Simulation summary

When Al6 Ta1 W1 in P4/mmm is calculated with LDA, the D$_{calc}$ is 7.35 g/cm³ and the DOS at E$_{F}$ is 0.44 per eV per atom.
We ran r²SCAN on In4 K1 Pt3 in P4/mmm and found that its D$_{calc}$ is 9.80 g/cm³, its atomization energy per atom is 3.94 eV/atom and its DOS at E$_{F}$ is 0.43 per eV per atom.
When Ba1 Co4 O12 Ra3 in P$\bar{6}$m2 is calculated with r²SCAN+U, the D$_{calc}$ is 7.46 g/cm³ and the decomposition energy (negative if stable) is 2 meV per atom.
We ran PBE on Al1 La1 S3 in Pnma and found that its D$_{calc}$ is 4.32 g/cm³, its decomposition energy (negative if stable) is 38 meV per atom and its atomization energy per atom is 5.00 eV/atom.
We ran PBEsol on Ru1 Sc8 in P$\bar{6}$2m and found that its D$_{calc}$ is 3.91 g/cm³ and its DOS at E$_{F}$ is 1.11 per eV per atom.
When Mg2SeI2 in P-3m1 is calculated with r²SCAN+rVV10, the D$_{calc}$ is 4.49 g/cm³, the decomposition energy (negative if stable) is 23 meV per atom and the atomization energy per atom is 3.15 eV/atom.
When CsSrSb in P4/nmm is calculated with r²SCAN+rVV10, the D$_{calc}$ is 4.02 g/cm³, the decomposition energy (negative if stable) is -48 meV per atom and the atomization energy per atom is 2.84 eV/atom.
We ran r²SCAN+rVV10 on Ge2 K1 Ni2 in I4/mmm (ISPIN = 1) and found that its D$_{calc}$ is 5.10 g/cm³, its atomization energy per atom is 3.93 eV/atom and its DOS at E$_{F}$ is 0.536 per eV per atom.
When LaI3 in Cmcm is calculated with r²SCAN, the D$_{calc}$ is 5.20 g/cm³, the decomposition energy (negative if stable) is -176 meV per atom and the atomization energy per atom is 3.70 eV/atom. Measurements on LaI3 (Cmcm) find a density of 5.6 g/cm³ (orthorhombic, 298 K) and a cohesive energy of 3.67 eV per atom (heats of formation).
When In1 Ni6 Y12 in Im$\bar{3}$ is calculated with r²SCAN, the D$_{calc}$ is 5.53 g/cm³, the atomization energy per atom is 4.54 eV/atom and the DOS at E$_{F}$ is 0.89 per eV per atom.
When Os1 Si1 Y1 in P4/nmm is calculated with r²SCAN, the D$_{calc}$ is 8.77 g/cm³, the decomposition energy (negative if stable) is 35 meV per atom, the atomization energy per atom is 6.34 eV/atom and the DOS at E$_{F}$ is 0.64 per eV per atom.
When ZnAl2Te4 in Pc is calculated with r²SCAN, the D$_{calc}$ is 4.78 g/cm³, the decomposition energy (negative if stable) is 6 meV per atom and the atomization energy per atom is 3.11 eV/atom. Measurements on ZnAl2Te4 (defect chalcopyrite, I-4) find a density of 4.95 g/cm³ (structure assignment uncertain).
When Ruddlesden-Popper Ca$_{4}$Mn$_{3}$O$_{10}$ is calculated with r²SCAN+U, the D$_{calc}$ is 4.37 g/cm³ and the decomposition energy (negative if stable) is 7 meV per atom.
We ran r²SCAN+rVV10 on Cd1 In1 Li2 Rh1 in R3m and found that its D$_{calc}$ is 6.90 g/cm³, its decomposition energy (negative if stable) is 28 meV per atom, its atomization energy per atom is 2.94 eV/atom and its DOS at E$_{F}$ is 0.33 per eV per atom.
When B2 Ni1 Ta1 in Pnma is calculated with r²SCAN, the D$_{calc}$ is 11.46 g/cm³, the decomposition energy (negative if stable) is -49 meV per atom, the atomization energy per atom is 6.92 eV/atom and the DOS at E$_{F}$ is 0.21 per eV per atom. In experiments on B2 Ni1 Ta1 (phase not stated), the density is 10.1 g/cm³.
We ran r²SCAN+rVV10 on P2 S6 Zr1 in P4$_{2}$/m and found that its D$_{calc}$ is 2.69 g/cm³, its decomposition energy (negative if stable) is -14 meV per atom and its atomization energy per atom is 4.30 eV/atom.
We ran PBEsol on cubic TiC ((110) in-plane biaxial strain of +0.8%) and found that its D$_{calc}$ is 4.970 g/cm³, its average nearest-neighbor distance ⟨d$_{NN}$⟩ is 2.150 angstrom, its minimum first-shell distance around Ti is 2.150 angstrom, its distance from titanium to the furthest atom in its first coordination sphere is 2.164 angstrom and its strain perpendicular to the (110) plane is -0.459 %. Experimentally, unstrained TiC (fcc, Fm-3m) has a density of 4.93 g/cm³.
When Au1 In1 Li2 in F$\bar{4}$3m is calculated with r²SCAN, the D$_{calc}$ is 7.96 g/cm³, the decomposition energy (negative if stable) is -33 meV per atom, the atomization energy per atom is 2.76 eV/atom and the DOS at E$_{F}$ is 0.30 per eV per atom.
When MAX-phase Cr$_{2}$AlC is calculated with r²SCAN, the D$_{calc}$ is 5.27 g/cm³, the decomposition energy (negative if stable) is -14 meV per atom, the atomization energy per atom is 4.68 eV/atom and the DOS at E$_{F}$ is 0.44 per eV per atom. As measured, it has a density of 5.24 g/cm³ (theoretical density from lattice parameters).
When B2 La1 Mg2 Ni7 in R$\bar{3}$m is calculated with r²SCAN, the D$_{calc}$ is 6.80 g/cm³, the decomposition energy (negative if stable) is 23 meV per atom, the atomization energy per atom is 4.68 eV/atom and the DOS at E$_{F}$ is 0.48 per eV per atom.
When Ra2PbMoO6 in R-3 is calculated with r²SCAN, the D$_{calc}$ is 8.49 g/cm³ and the atomization energy per atom is 5.22 eV/atom.
When Ca1 Hg2 In2 Pd1 in Pmma is calculated with r²SCAN, the D$_{calc}$ is 9.34 g/cm³, the decomposition energy (negative if stable) is 94 meV per atom, the atomization energy per atom is 2.41 eV/atom and the DOS at E$_{F}$ is 0.34 per eV per atom.
When Bi1 I3 Rb4 Sn1 in P$\bar{3}$m1 is calculated with r²SCAN+rVV10, the D$_{calc}$ is 4.35 g/cm³, the decomposition energy (negative if stable) is 30 meV per atom and the atomization energy per atom is 2.75 eV/atom.
When Cd1 S2 Zn1 in P3m1 is calculated with PBEsol, the D$_{calc}$ is 4.572 g/cm³, the average nearest-neighbor distance ⟨d$_{NN}$⟩ is 2.375 angstrom, the cell length a is 3.940 angstrom, the lattice parameter c is 6.535 angstrom and the average of the 4 shortest interatomic distances from the S site is 2.429 angstrom.
When Ba2BeH6 in P3m1 is calculated with r²SCAN, the D$_{calc}$ is 3.37 g/cm³ and the atomization energy per atom is 2.95 eV/atom.
We ran r²SCAN+rVV10 on Sb2 Te1 in P$\bar{3}$m1 and found that its D$_{calc}$ is 6.84 g/cm³, its decomposition energy (negative if stable) is 102 meV per atom, its atomization energy per atom is 2.67 eV/atom and its DOS at E$_{F}$ is 0.58 per eV per atom.
When rocksalt YAs is calculated with PBEsol, the D$_{calc}$ is 5.727 g/cm³, the average nearest-neighbor distance ⟨d$_{NN}$⟩ is 2.874 angstrom, the cell length a is 5.749 angstrom and the average of the 6 shortest interatomic distances from the As site is 2.874 angstrom. In the lab, it shows a density of 5.59 g/cm³ (cubic) and a = 5.786 Å (diffraction).
When Mg1 O6 Pb2 W1 in Cm is calculated with r²SCAN+rVV10, the D$_{calc}$ is 8.92 g/cm³ and the atomization energy per atom is 5.46 eV/atom. As measured, Mg1 O6 Pb2 W1 (C2221) has a density of 9190 kg/m³, or 9.19 g/cm³.
When B2 Be3 Pd1 in Imm2 is calculated with r²SCAN, the D$_{calc}$ is 5.09 g/cm³, the atomization energy per atom is 4.57 eV/atom and the DOS at E$_{F}$ is 0.03 per eV per atom.
We ran r²SCAN+rVV10 on Cr1 I2 in R$\bar{3}$ and found that its D$_{calc}$ is 5.30 g/cm³, its decomposition energy (negative if stable) is 59 meV per atom, its atomization energy per atom is 2.75 eV/atom and its DOS at E$_{F}$ is 0.86 per eV per atom. When Cr1 I2 (phase not stated) is measured, the density is 5.196 g/cm³ and the cohesive energy is 2.65 eV per atom (heats of formation).
When Cm$_{6}$WO$_{12}$ in R$\bar{3}$ is calculated with r²SCAN, the D$_{calc}$ is 10.96 g/cm³, the decomposition energy (negative if stable) is -14 meV per atom and the atomization energy per atom is 6.75 eV/atom.
We ran r²SCAN on Li1 Mg3 O11 P3 in Pnma and found that its D$_{calc}$ is 2.92 g/cm³, its decomposition energy (negative if stable) is 0 meV per atom and its atomization energy per atom is 5.45 eV/atom.